Computed values

Al₂CuRh₄Mn in P4/mmm
functional: DFT (r2SCAN)
mean net atomic charge of Mn from Bader analysis: 0.87 e
mean net atomic charge of Rh from Bader analysis: -1.25 e
mean net atomic charge of Cu from Bader analysis: 0.18 e
mean net atomic charge of Al from Bader analysis: 1.98 e

C₂₆H₄₈N₂O₄ in P1̄
functional: r2SCAN+rVV10
energy offset between the first and second valence bands: 0.02 eV

CaSb2F12 in C2
functional: r2SCAN+rVV10 and r2SCAN
elastic stiffness C44: 10.6 GPa
elastic stiffness C55: 16.3 GPa
elastic stiffness C66: 8.8 GPa
elastic stiffness C15: 4.8 GPa
elastic stiffness C25: -5.1 GPa
elastic stiffness C35: -0.2 GPa

amorphous Hf74Si18Mg8 oxide
functional: r2SCAN+rVV10
remark: a learned potential made the glass
harmonic vibrational heat capacity per unit mass at 500 K: 0.374 J/g·K
harmonic vibrational heat capacity per unit mass at 600 K: 0.389 J/g·K

baddeleyite-type hafnium(IV) oxide, Si–Y defect pair (Si_{Hf}–Y_{Hf})
functional: hybrid DFT (HSE06)
remark: the host may rearrange around Si_Hf–Y_Hf(+1)
binding energy E_b (Si_{Hf}⁺ + Y_{Hf}⁰ ⇌ (Si_{Hf}–Y_{Hf})⁺, energy released on pairing): 0.61 eV

CoCs₂Br₄Cl₂ in Immm
functional: r2SCAN+U+rVV10
real part of the relative permittivity at 633 nm: 2.4
absorptive part ε_2 of the complex permittivity for 633 nm light: 0.42

NaCl-type lanthanum monotelluride, (100) facet, top layer LaTe, then LaTe
functional: r2SCAN+rVV10
WF: 2.86 eV

AgGe₂SiP₄ in Fmm2
functional: DFT (r2SCAN)
shear modulus: 39.1 GPa
E-modulus: 99.9 GPa
lateral contraction ratio ν: 0.28
density: 4.14 g/cm³
inverse volume compressibility: 72.3 GPa
Ranganathan–Ostoja-Starzewski anisotropy index: 0.63

Al₂AuBaSi in I4mm
functional: DFT (r2SCAN)
Ba 5d contribution to N(E_F) in states per eV per Ba atom: 0.40
Au 5d contribution to N(E_F) in states per eV per Au atom: 0.068
Al 3p contribution to N(E_F) in states per eV per Al atom: 0.30
Si 3p contribution to N(E_F) in states per eV per Si atom: 0.18

monolayer MoTe2 on CoSi2(110)
functional: r2SCAN+rVV10
unrelaxed W_sep: 0.872 J/m^2
height of the monolayer above the substrate surface: 2.62 Å
work function Φ of the contact: 5.09 eV
VL shift on addition of the two-dimensional layer: -0.928 eV

BaMgAuZn2 in Imm2
functional: DFT (r2SCAN)
electric field gradient V_zz at Ba: -2.48 ×10²¹ V/m²
electric field gradient asymmetry η at the barium nucleus: 0.78
modulus of the barium nuclear quadrupole coupling e²Qq/h: 14.2 MHz
maximum barium nuclear quadrupole resonance (NQR) frequency: 7.76 MHz
electric field gradient V_zz at Mg: -0.18 ×10²¹ V/m²
electric field gradient asymmetry η at the magnesium nucleus: 0.84

Nb₂SrLi₂O₇ in I4/mmm, -0.5% isotropic strain within the (001) plane
functional: DFT (r2SCAN)
mean atomic volume: 11.7 Å³ per atom
experimental value: unstrained Nb2SrLi2O7 (I4/mmm): volume 11.76 Å³/atom (diffraction)

Au₃RbSe₂ in P3̄m1, holes
functional: r2SCAN + SOC
Seebeck coefficient at room temperature and a carrier concentration of 1e+18 cm⁻³: 426 μV/K
Seebeck coefficient at room temperature and a carrier concentration of 1e+19 cm⁻³: 240 μV/K
Seebeck coefficient at room temperature and a carrier concentration of 1e+20 cm⁻³: 110 μV/K
Seebeck coefficient at room temperature and a carrier concentration of 1e+21 cm⁻³: 33 μV/K

PtRuZr₆ in I4/mmm
functional: DFT (r2SCAN)
width of the hyperbolic frequency range: 0.00 eV
average interband contribution to Im(ε) in the 800–2500 nm range: 49

Heusler InTiNi₂, (100) facet, top layer a half-occupied layer of Ni, then TiIn
functional: DFT (r2SCAN)
surface formation energy: 2.18 J/m^2

Zr2CoSi in Pmc21
functional: DFT (r2SCAN)
Zr 4d contribution to N(E_F) in states per eV per Zr atom: 0.62
Co 3d contribution to N(E_F) in states per eV per Co atom: 0.47
Si 3p contribution to N(E_F) in states per eV per Si atom: 0.12

Ga₂InPd₈ in Immm
functional: DFT-PBEsol
softest optical mode frequency at q = 0 (negative if unstable): 82.30 1/cm

Zn₃SrBa in Cmcm
functional: r2SCAN+rVV10
first-neighbor distance r(Zn–Zn): 2.57 Å
shortest Sr–Zn bond length: 3.33 Å
shortest Ba–Zn bond length: 3.41 Å

PdAgK₂F₆ in Fm3̄m
functional: DFT (r2SCAN)
plasma energy: 2.01 eV
Fermi velocity v_F (rms): 4.45 ×10⁵ m/s
electrical resistivity times electron MFP: 57.6 ×10⁻¹⁶ Ω m²
spin polarization of the current: 100 %

Pt₆Ni₂Fe in Fmmm
functional: DFT (r2SCAN)
mean Bader basin volume V_Bader of Fe: 9.2 Å3
mean Bader basin volume V_Bader of Ni: 9.8 Å3
mean Bader basin volume V_Bader of Pt: 16.2 Å3

Bi₂Ge₂Te₅ in R3m, n-type conduction
functional: r2SCAN + SOC
remark: The undoped crystal's own electrons and holes change the coefficient by 10 μV/K or more up to 10²⁰ per cm³ at 300 K, up to 10²⁰ at 600 K and up to 10²¹ at 900 K, and the second set's often at heavier doping and lower temperature too. Those values, of which some even have their sign reversed, hang on the overlap, and on giving electrons and holes the same relaxation time. r2SCAN can close a real gap. HSE06 gives these bands no gap
Seebeck coefficient at 600 K and a carrier concentration of 1e+18 cm⁻³: -5 μV/K
Seebeck coefficient at 600 K and a carrier concentration of 1e+19 cm⁻³: -10 μV/K
Seebeck coefficient at 600 K and a carrier concentration of 1e+20 cm⁻³: -68 μV/K
Seebeck coefficient at 600 K and a carrier concentration of 1e+21 cm⁻³: -86 μV/K

La₃ON₂ in Immm
functional: DFT (r2SCAN)
shear modulus: 70.0 GPa
E-modulus: 178 GPa
lateral contraction ratio ν: 0.27
density: 7.06 g/cm³
inverse volume compressibility: 132 GPa
Ranganathan–Ostoja-Starzewski anisotropy index: 0.04

Pd₃Y₂Zn in P4/mmm, +2% isotropic strain within the (001) plane
functional: DFT (LDA)
remark: doubtful: the k-mesh, or the interpolation on it, may be too coarse
near-Fermi-level density of states (DOS, window half-width ≈ 0.2 eV): 0.486 states/eV per atom
total energy per atom referenced to zero strain: 7.800 meV/atom
half-trace of the in-plane stress tensor (compression negative): 3.237 GPa

InMgPd₈Pt₂Ge₂ in I4/mmm, +3.6% isotropic strain within the (001) plane
functional: BLYP
computed band gap E_g: 0.00 eV

wurtzite gallium mononitride in P6₃mc, C–Sn defect pair (C_{N}–Sn_{Ga})
functional: DFT (r2SCAN)
binding energy E_b (C_{N}⁰ + Sn_{Ga}⁺ ⇌ (C_{N}–Sn_{Ga})⁺, energy released on pairing): 0.31 eV
binding energy E_b (C_{N}⁻ + Sn_{Ga}⁺ ⇌ (C_{N}–Sn_{Ga})⁰, energy released on pairing): 0.83 eV

Hf6MoAl in I4/mmm, (100) surface, 9.0 Å film
functional: HSEsol
WF: 4.10 eV

In₂Au₃Pt in C2/m
functional: DFT (r2SCAN)
per-atom electron population of the occupied Pt(5d) states: 9.1
barycentre of the filled part of the Pt 5d band referenced to the Fermi energy: -3.29 eV
per-atom electron population of the occupied Au(5d) states: 9.7
barycentre of the filled part of the Au 5d band referenced to the Fermi energy: -4.49 eV
per-atom electron population of the occupied In(5s) states: 1.2
barycentre of the filled part of the In 5s band referenced to the Fermi energy: -5.90 eV

Mn(HSO₄)₂·H₂O in P2₁/c
functional: r2SCAN+U+rVV10
shear modulus: 20.9 GPa
E-modulus: 50.6 GPa
lateral contraction ratio ν: 0.21
density: 2.74 g/cm³
inverse volume compressibility: 29.0 GPa
Ranganathan–Ostoja-Starzewski anisotropy index: 1.1

perovskite YFO
functional: r2SCAN+D4
spin magnetic moment of Fe: 3.80 μB

2D heterostructure PtS₂/HfSeS
functional: r2SCAN+rVV10 with HSE06 band edges
CBM of the top layer relative to the bottom layer: 0.454 eV

Sn₂Mn₂Ba in I4/mmm
functional: DFT (r2SCAN)
density of states at the Fermi energy including spin-orbit interaction: 0.14 per eV per atom

NiCaNa₂F₆ in P2₁/c
functional: hybrid DFT (HSE06)
computed lowest direct bandgap: 6.59 eV